{"compound": "tetragonal Y₅Cu₂Ga", "space_group": "No. 140", "method": "r²SCAN", "plasma frequency [eV]": 2.33, "rms Fermi velocity [×10⁵ m/s]": 2.05, "resistivity times mean free path [×10⁻¹⁶ Ω m²]": 20.0, "lowest plasma frequency [eV]": 2.24, "highest plasma frequency [eV]": 2.38, "resistivity times mean free path along best axis [×10⁻¹⁶ Ω m²]": 19.1}
{"compound": "Mg4TeS3", "space_group": "Amm2", "method": "PET-MAD-S 1.6+D3(BJ) (machine-learned potential)", "formation energy [eV per atom]": -1.49}
{"compound": "colquiriite-type LiSAF", "system": "valence-band holes", "method": "HSE06+SOC", "remark": "The holes are so heavy that they may hop rather than move in bands, which the calculation assumes", "Seebeck coefficient at 600 K (doping 1e+18 per cm³) [μV/K]": 934, "Seebeck coefficient at 600 K (doping 1e+19 per cm³) [μV/K]": 736, "Seebeck coefficient at 600 K (doping 1e+20 per cm³) [μV/K]": 538, "Seebeck coefficient at 600 K (doping 1e+21 per cm³) [μV/K]": 340}
{"compound": "Ga4AsPSb2", "space_group": "I-4", "system": "+1.5% uniaxial strain along [100], other dimensions held", "method": "HSE06", "lowest optical phonon at the zone centre (negative if imaginary) [cm⁻¹]": 72.83}
{"compound": "tetragonal Hf₄GaGe", "space_group": "No. 97", "method": "PBEsol+SOC", "plasma energy (a) [eV]": 3.1, "plasma energy (c) [eV]": 4.2}
{"compound": "trigonal ZnGa₃ON₃", "space_group": "No. 156", "method": "r2SCAN+U, scaled to measurement", "energy of Mn²⁺'s emission from r2SCAN+U [eV]": 2.40}
{"compound": "cubic magnesium silicide", "space_group": "No. 225", "system": "under biaxial strain of +1% in the (111) plane", "method": "HSE06", "calculated band gap [eV]": 0.56, "experimental value": "unstrained Mg2Si (cubic, Fm-3m): band gap = 0.77 eV"}
{"compound": "CrSb2S6", "space_group": "C2/m", "system": "at 600 K", "method": "r2SCAN+rVV10", "median speed (heat carriers along the best direction) [km/s]": 2.2, "median lifetime (heat carriers along the best direction) [ps]": 5.0}
{"compound": "tetragonal tribarium silicate", "space_group": "No. 140", "method": "r²SCAN", "thermal pressure at 300 K (a) [MPa/K]": 4.6, "thermal pressure at 300 K (b) [MPa/K]": 4.6, "thermal pressure at 300 K (c) [MPa/K]": 3.7}
{"compound": "SnSiSe3", "space_group": "P21/c", "system": "Sn vacancy, in the growth that favours it most", "method": "r2SCAN+rVV10 with HSE06 band edges", "remark": "further charges may be stable", "formation energy with Fermi level at valence band top (charge 0) [eV]": 1.45, "formation energy with Fermi level at valence band top (charge -1) [eV]": 1.83, "formation energy with Fermi level at valence band top (charge -2) [eV]": 2.43}
{"compound": "orthorhombic Ba₅Bi₃O₁₁", "space_group": "No. 38", "method": "r²SCAN", "calculated band gap with spin-orbit coupling [eV]": 0.00}
{"compound": "amorphous Si84Mg16 oxynitride with 30% N", "method": "r2SCAN+rVV10", "remark": "a learned potential made the glass", "density [g/cm³]": 2.70}
{"compound": "Co(NH3)2Cl2", "space_group": "C2/m", "method": "r2SCAN+U+rVV10", "field gradient Vzz (Co) [×10²¹ V/m²]": 11.6, "field gradient's asymmetry (Co)": 0.52, "quadrupole coupling size (Co) [MHz]": 118, "highest NQR line (Co) [MHz]": 24.5, "field gradient Vzz (Cl) [×10²¹ V/m²]": -5.76, "field gradient's asymmetry (Cl)": 0.34}
{"compound": "cubic magnesium telluride", "space_group": "No. 216", "system": "Cu_Mg", "method": "r2SCAN+rVV10 with HSE06 band edges", "emission width at 300 K (electron capture at charge 0) [eV]": 0.27}
{"compound": "tetragonal MnCo₄Ni₄", "space_group": "No. 139", "method": "r²SCAN", "shear modulus [GPa]": 90.8, "Young's modulus [GPa]": 237, "Poisson ratio": 0.30, "density [g/cm³]": 8.85, "hydrostatic bulk modulus [GPa]": 200, "universal anisotropy index": 1.5}
{"compound": "cubic yttrium disilicate", "space_group": "No. 227", "system": "uniaxial strain ∥ [110]: -1%", "method": "GGA-PBEsol", "volume [Å³ per atom]": 10.0, "experimental value": "unstrained Y2Si2O7 (C2/m): volume = 12.91 Å³/atom (100 K, diffraction)"}
{"compound": "Rb2GeSi3O9", "space_group": "P63/m", "system": "at 300 K", "method": "r²SCAN", "lattice thermal conductivity (a) [W/(m K)]": 3.5, "lattice thermal conductivity (b) [W/(m K)]": 3.5, "lattice thermal conductivity (c) [W/(m K)]": 5.4}
{"compound": "trigonal RbMnNpBr₆", "space_group": "No. 163", "method": "r2SCAN+U", "band centre from the valence band top (filled shells, Np 5f) [eV]": -0.31, "electrons per atom (filled shells, Br 4p)": 5.5, "band centre from the valence band top (filled shells, Br 4p) [eV]": -2.37}
{"compound": "tetragonal Fe₂PtAl₃", "space_group": "No. 123", "system": "uniaxial strain ∥ [100]: -1%", "method": "r2SCAN+rVV10", "magnetic moment [μB per atom]": 0.09}
{"compound": "rhombohedral FeSb₃(PO₄)₆", "space_group": "No. 146", "method": "r2SCAN+U", "bulk over shear modulus": 1.36, "longitudinal sound speed [km/s]": 6.01, "transverse sound speed [km/s]": 3.66, "mean sound speed [km/s]": 4.05, "Debye temperature [K]": 511, "minimum lattice thermal conductivity [W/(m K)]": 1.3}
{"compound": "tetragonal CaAuF₄", "space_group": "No. 140", "method": "r²SCAN", "bulk over shear modulus": 2.68, "longitudinal sound speed [km/s]": 4.48, "transverse sound speed [km/s]": 2.23, "mean sound speed [km/s]": 2.51, "Debye temperature [K]": 309, "minimum lattice thermal conductivity [W/(m K)]": 0.85}
{"compound": "monoclinic K₂LiBiCl₆", "space_group": "No. 14", "method": "r2SCAN+rVV10", "mean Bader charge (K) [e]": 0.87, "mean Bader charge (Li) [e]": 0.92, "mean Bader charge (Bi) [e]": 1.75, "mean Bader charge (Cl) [e]": -0.73}
{"compound": "rhombohedral NaNbN₂", "space_group": "No. 166", "method": "r2SCAN+SOC", "r2SCAN gap with the coupling [eV]": 1.30}
{"compound": "rhombohedral Li₂MnNpO₆", "space_group": "No. 146", "method": "r²SCAN", "volume [Å³ per atom]": 10.3}
{"compound": "triclinic RbAu₂F₈", "space_group": "No. 2", "method": "HSE06", "calculated band gap [eV]": 0.43}
{"compound": "Mg2Ir5AlSi2", "space_group": "P4/mbm", "method": "r²SCAN", "width of hyperbolic range [eV]": 0.00, "mean interband ε2 from 800 to 2500 nm": 36}
{"compound": "Sb₂Se₃(100) [Pnma]/La₂O₂Te(101) [I4/mmm]", "method": "r2SCAN+rVV10 with HSE06 band edges", "valence offset (film less substrate) [eV]": -1.18, "conduction offset (film less substrate) [eV]": -2.45}
{"compound": "BaPbScTaO6", "space_group": "R3m", "method": "r²SCAN", "bulk modulus [GPa]": 141}
{"compound": "defect chalcopyrite mercury indium selenide", "system": "electrons in the conduction band", "method": "HSE06+SOC", "Seebeck coefficient at 300 K (doping 1e+18 per cm³) [μV/K]": -238, "Seebeck coefficient at 300 K (doping 1e+19 per cm³) [μV/K]": -85, "Seebeck coefficient at 300 K (doping 1e+20 per cm³) [μV/K]": -23}
{"compound": "orthorhombic SrLaAgTe₂S", "space_group": "No. 63", "method": "r2SCAN+rVV10", "nearest neighbours (Ag–S) [Å]": 2.63, "nearest neighbours (Ag–Te) [Å]": 2.79, "nearest neighbours (La–S) [Å]": 2.95, "nearest neighbours (Sr–S) [Å]": 3.09}
{"compound": "AlGaN (Al content 75%)/In₀.₀₆₂₅Al₀.₃₇₅Ga₀.₅₆₂₅N heterojunction, strained to AlN (0001)", "method": "HSE06+SOC", "remark": "this method failed a lab check: barrier for holes", "hole barrier from the first layer into the second [eV]": -0.561}
{"compound": "SnSe2 on CdPSe3", "method": "r2SCAN+rVV10 with HSE06 band edges", "remark": "this method failed a lab check: barrier for holes", "hole barrier from the lower sheet into the upper [eV]": 0.262}